Cu2ZnGeSe2S2 in C2 was studied in SevenNet-l3i5 (machine-learned potential), where its volume equals 20.7 Å³ per atom. In the lab, NiF2 (P42/mnm) shows a formation enthalpy of -651 kJ/mol, or -2.25 eV/atom (298 K, thermochemical tables). Within r2SCAN, rutile-type nickel fluoride is found to have a formation energy of -2.27 eV per atom. Within r2SCAN, tetragonal GaZn2AgO4 in I-42m, tetragonal is found to have a volume of 12.6 Å³ per atom. Within B3LYP, Ba2ZnSi2O7 in C2/c is found to have a calculated least direct gap of 6.24 eV. An O-for-P substitution (O_P) in orthorhombic In4As3P in Pmm2, orthorhombic was studied in DD-RSH-CAM, where its transition level above valence band (+1/0) equals 0.70 eV and its transition level below conduction band (+1/0) equals 0.00 eV. Within r2SCAN+rVV10, trigonal LaBaLiBr6 in P-31c, trigonal is found to have a mean Bader basin volume (Li) of 4.0 Å³, a mean Bader basin volume (Ba) of 28.9 Å³, a mean Bader basin volume (La) of 21.7 Å³ and a mean Bader basin volume (Br) of 43.0 Å³. Within r2SCAN, trigonal Al2Sb3F15 in P31m, trigonal is found to have a formation energy of -2.98 eV per atom. Within r2SCAN, orthorhombic SnHf2 in Cmmm, orthorhombic (+2% biaxial strain in the (100) plane) is found to have a lattice constant a of 4.375 Å, a lattice constant b of 14.45 Å, a lattice constant c of 4.156 Å, a density of 12.03 g/cm³, a mean distance to the nearest neighbour of 3.024 Å and a shortest distance from Hf to its first shell of neighbours of 3.017 Å. Within r2SCAN+rVV10 with HSE06 band edges, a Sb-for-Ge substitution (Sb_Ge) in monoclinic HgAg2GeTe2S2 in C2, monoclinic (in the growth that favours it most) (remark: further charges may be stable) is found to have a formation energy with Fermi level at valence band top (charge +1) of 0.13 eV, a formation energy with Fermi level at valence band top (charge 0) of 0.86 eV and a formation energy with Fermi level at valence band top (charge -1) of 1.58 eV. orthorhombic Hf(SO4)2·4H2O in Fddd, orthorhombic was studied in r2SCAN+rVV10, where its energy above hull equals 0.0 meV/atom, its cohesive energy equals 4.46 eV/atom, its density equals 3.63 g/cm³ and its formation energy with spin-orbit coupling equals -1.599 eV/atom. orthorhombic CuFe2Ge2 in Pmma, orthorhombic was studied in r2SCAN, where its bulk modulus equals 119 GPa. Within r2SCAN, AuInSnS3 in Cmcm is found to have an elastic constant (C11) of 86.6 GPa, an elastic constant (C12) of 27.5 GPa, an elastic constant (C13) of 35.2 GPa, an elastic constant (C22) of 54.2 GPa, an elastic constant (C23) of 33.4 GPa and an elastic constant (C33) of 147 GPa.